Computed values

Compound & Symmetry & Case & Functional & Remark & Cell volume per atom [Å³ per atom] & lab value \\
\hline
Mg2Sn2P3As & C2 & - & GGA-PBEsol & - & 25.5 & - \\
P2 Ti2 W1 & P4/mbm, no. 127 & - & r²SCAN & - & 14.1 & - \\
SnSi3 & R3m & +0.8% biaxial strain in the (0001) plane & r²SCAN & - & 23.8 & - \\
Fe1 O6 Sr1 Te1 & C2, no. 5 & - & r²SCAN & - & 13.7 & - \\
Al4 Rh1 Si2 Sr1 & P4/mmm, no. 123 & - & r²SCAN & - & 18.4 & - \\
Au1 Be1 Cu1 Se4 Si1 & I$\bar{4}$, no. 82 & - & PET-OMAD-S (machine-learned potential) & - & 20.5 & - \\
GdSF & P4/nmm & - & r²SCAN & - & 16.8 & volume = 16.75 Å³/atom (diffraction) \\
Pb1 Pu1 Rb2 Te4 & P2/m, no. 10 & - & r²SCAN+rVV10 & - & 38.8 & - \\
As1 Ni1 Ti1 & P6$_{3}$/mmc, no. 194 & - & r²SCAN & doubtful: it relaxed to a cell whose proportions differ from the given one's by over 8% & 14.3 & - \\
yavapaiite-type BaGe(PO$_{4}$)$_{2}$ & - & - & r²SCAN & - & 13.0 & volume = 12.95 Å³/atom (293 K, diffraction) \\
Ge5 Sb2 Te8 & P$\bar{3}$m1, no. 164 & - & r²SCAN+rVV10 & - & 28.4 & - \\
Cu1 Ni1 S2 & Cmc2$_{1}$, no. 36 & - & r²SCAN & - & 16.3 & - \\
Cl6 Na1 Np1 V1 & P$\bar{3}$1c, no. 163 & - & r²SCAN+U & - & 26.6 & - \\
Cd1 Cs2 F6 Sn1 & P4/mmm, no. 123 & - & r²SCAN & - & 19.6 & - \\
L12 TiPd3 & Pm-3m & +0.75% biaxial strain in the (111) plane & SevenNet-l3i5 (machine-learned potential) & - & 15.3 & unstrained TiPd3 (Pm-3m): volume = 13.94 Å³/atom (diffraction) \\
Mn(NO3)2 & Pa-3 & - & r²SCAN+U & - & 12.5 & volume = 11.85 Å³/atom (diffraction) \\
F1 In1 Mo1 O4 & C2/m, no. 12 & - & r²SCAN & - & 17.1 & - \\
Ca2 In1 O6 Sb1 & R3, no. 146 & - & PBEsol+D3(BJ) & - & 12.8 & - \\
Au4 Ca3 Sn2 Zn2 & P$\bar{3}$m1, no. 164 & - & r²SCAN & - & 23.2 & - \\
K1 O3 Ta1 & Pm$\bar{3}$m, no. 221 & - & RPBE & - & 13.3 & volume = 12.69 Å³/atom (298 K, diffraction) \\
Ba2 O6 Pd1 Th1 & Fm$\bar{3}$m, no. 225 & - & r²SCAN & - & 15.4 & - \\
MgZnS2 & I-42d & - & r²SCAN & - & 21.1 & - \\
C$_{9}$H$_{11}$AlN$_{2}$ & C2/m, no. 12 & - & r²SCAN+rVV10 & - & 9.6 & volume = 9.94 Å³/atom (100 K, diffraction) \\
Ir1 Mg2 Pd1 & P4/mmm, no. 123 & - & r²SCAN & - & 15.2 & - \\
Ga1 Mg1 Y1 Zn1 & F$\bar{4}$3m, no. 216 & - & GGA-PBEsol & - & 19.5 & - \\
La2CAt2 & P-3m1 & - & rev-vdW-DF2 & - & 32.6 & - \\
2H-MoTe$_{2}$ & - & under uniaxial strain of -0.5% in the [11$\bar{2}$0] direction & rev-vdW-DF2 & - & 25.6 & unstrained MoTe2 (P63/mmc): volume = 24.96 Å³/atom (diffraction) \\
Ta4WRu3 & I4/mmm & - & r²SCAN & - & 16.0 & - \\
C1 Ga2 Hf6 & P4/mmm, no. 123 & - & MACE-MPA-0 (machine-learned potential) & - & 18.6 & - \\
Ag5 Nb4 O12 & C2/m, no. 12 & - & r²SCAN & - & 14.8 & - \\
As1 Lu1 N1 Sc1 & P2/m, no. 10 & m/n superlattice, m = 1, n = 1 & r²SCAN & - & 16.6 & - \\
As1 Ba2 In2 P3 Sr1 & Cm, no. 8 & - & r²SCAN50+SOC & - & 28.4 & - \\